r²SCAN gives LaAuGe in P63mc (+1.6% uniaxial strain along [0001]) an atomic volume of 24.1 Å³/atom. As measured, unstrained LaAuGe (P63mc) has a volume of 23.45 Å³/atom (diffraction).
r²SCAN predicts that RaSr2TeO6 in R3 has a ΔEf of -2.50 eV per atom.
GGA-PBEsol gives YIr2Al intermetallic in R-3m, No. 166 a lowest zone-centre optical mode frequency of 60 1/cm and an ω_max(Γ) without LO-TO splitting of 433 1/cm.
r²SCAN gives B2 NbRu in Pm-3m, No. 221 a net spin moment of 0.24 μB/atom.
GGA-PBEsol gives PtCuAl3 intermetallic in P3m1, No. 156 a ΔEf of -0.60 eV per atom.
PET-OMat corrected by r2SCAN, by classical dynamics gives double perovskite Ba2ErSbO6 (remark: an upper limit) a log10 of the O tracer diffusion coefficient (or its upper bound) at 1200 K with 2% O vacancies, from MD with a DFT-corrected potential of -7.27 cm²/s and a logarithm of the oxygen ion conductivity (or its upper limit) at 1200 K with 2% vacancies on the oxygen sublattice of -1.90 log₁₀ of S/cm.
r2SCAN+rVV10 predicts that the silver aluminum chloride AgAlCl5 in I-4, No. 82 has a net spin moment of 0.00 μB/atom.
GGA-PBEsol predicts that L11 PtCu in R-3m (+1% biaxial strain in the (0001) plane) has a lowest q = 0 optical phonon frequency ν_opt (minus sign if imaginary) of 118.9 1/cm, a phonon-limited basal-plane resistivity at 300 K of 2.867 micro-ohm cm, a c-axis electron-phonon resistivity at 300 K of 5.336 micro-ohm cm, an e-ph coupling constant of 0.146 and a conduction-electron mean free path at 300 K of 27.64 nm.
HSE06 gives the calcium beryllium fluoride CaBeF4 in I41/amd, No. 141 a calculated energy gap of 10.37 eV.
HSE06, of the electrons alone, at long wavelengths predicts that CsRb2BiF6 in Pmmm has an optical anisotropy Δn of 0.028 and a refractive index (RI) of 1.518.
r²SCAN predicts that Rh3InSnSb in P-6m2 has a crystallographic density Dx of 9.45 g/cm³, a cohesive energy of the solid of 4.58 eV per atom and an electronic DOS g(EF) of 0.29 per eV per atom.
Quantum ESPRESSO (PBE) predicts that a 20 µm, 2×10¹⁵ cm⁻³ doped 3C-AlN drift region has a reverse bias at breakdown of 4420 V, a log10(J_tunnel) at VBR of -16.2 A/cm², an electron drift velocity at the breakdown field of 1.18 10⁷ cm/s and a hole ionization threshold of 3.92 eV.
r²SCAN predicts that Na2Sr2Ir2O9 in P321 has a crystallographic density Dx of 6.57 g/cm³, an E_compound − E_competing phases of 27 meV per atom and a cohesive energy of the solid of 4.72 eV per atom.
r²SCAN predicts that TlSiTe2 in Pbam, No. 55 has a ΔEf of -0.21 eV per atom.
GGA-PBEsol predicts that antifluorite K2Te has a bulk modulus B of 14 GPa.
Our DFT code (r2SCAN) gives CdTe, doped with 10^20.6 cm⁻³ Li, grown at 1000 °C with anion share 1 a log₁₀ of the free-hole density nh in cm⁻³ of 20.26, an acceptor ionization energy of 0.0498 eV, a log10 dopant solubility [cm^-3] of 21.40 and a dopant chemical potential relative to saturation of -0.143 eV.
GGA-PBEsol gives Ruddlesden-Popper Ba2ZrO4 an atomic volume of 16.6 Å³/atom. As measured, it has a volume of 17.16 Å³/atom (diffraction).
r²SCAN gives Heusler VFe2Ga (remark: doubtful: it includes the strain energy of another functional's geometry) a ΔEf of -0.14 eV per atom.
rVV10 gives SiHBr3·H2O in P1, No. 1 a crystallographic density Dx of 2.94 g/cm³.
r²SCAN gives ScNiSi in C2/m a crystallographic density Dx of 4.92 g/cm³, an E_compound − E_competing phases of 93 meV per atom, a cohesive energy of the solid of 5.27 eV per atom and an electronic DOS g(EF) of 0.42 per eV per atom.
r2SCAN+rVV10 gives OsSBr7 in P1, No. 1 a site magnetic moment (max.) of 1.42 μB, a magnetic polarization J of 0.00 T and an energy gain of the FM state over the most stable alternative spin configuration of -46 meV per magnetic atom.
GGA-PBE gives wurtzite HgSe in P63mc, No. 186 a bulk modulus B of 42 GPa. In the lab, HgSe (F-43m) shows a bulk modulus of 48.3 GPa.
r2SCAN+rVV10 predicts that SrAg2GeSe4 in I222, No. 23 has an atomic volume of 25.1 Å³/atom.
GGA-PBE predicts that K2PtP2 in Cmcm has an atomic volume of 25.5 Å³/atom.
SevenNet-l3i5 (machine-learned potential) gives ordered SrHf0.5Ti0.5O3 in Amm2, No. 38 a G_Hill of 74.80 GPa, a Hill-averaged Young's modulus of 189.5 GPa, an isotropic Poisson ratio (VRH) of 0.267, a longitudinal acoustic velocity (polycrystalline average) of 6.188 km s⁻¹, a S-wave velocity of the polycrystalline material of 3.489 km s⁻¹ and a θD from elastic constants of 485.9 K.
HSE06 predicts that the lithium calcium nitride LiCaN in Pnma, No. 62 has a calculated energy gap of 2.43 eV.
GGA-PBEsol gives rock-salt YN a longitudinal acoustic velocity (polycrystalline average) of 7.573 km s⁻¹, a S-wave velocity of the polycrystalline material of 4.641 km s⁻¹ and a θD from elastic constants of 628.4 K.
GGA-PBEsol gives defect chalcopyrite HgGa2S4 a ΔEf of -0.58 eV per atom.
PET-OMat-S+D3(BJ) (machine-learned potential) predicts that a 2D sheet of silver copper iodide AgCuI2 in P21/m, No. 11 (1 monolayer) has a cleavage energy of 0.36 J m⁻².
Our DFT code (PBEsol) gives HfO2: polar orthorhombic HfO2 with 2 Si added, and 2 Hf and 1 O removed, in charge state +2, structure ce8278 an E_rel (start = 0) of -0.33 eV.
HSE06+D3 gives the copper titanium telluride Cu3TiTe2 in R-3m, No. 166 an atomic volume of 17.7 Å³/atom.
r2SCAN+rVV10 gives the thorium bismuth antimonide Th2BiSb3 in P-4m2, No. 115 a crystallographic density Dx of 9.55 g/cm³, an E_compound − E_competing phases of 0 meV per atom, a cohesive energy of the solid of 4.82 eV per atom and an electronic DOS g(EF) of 0.31 per eV per atom.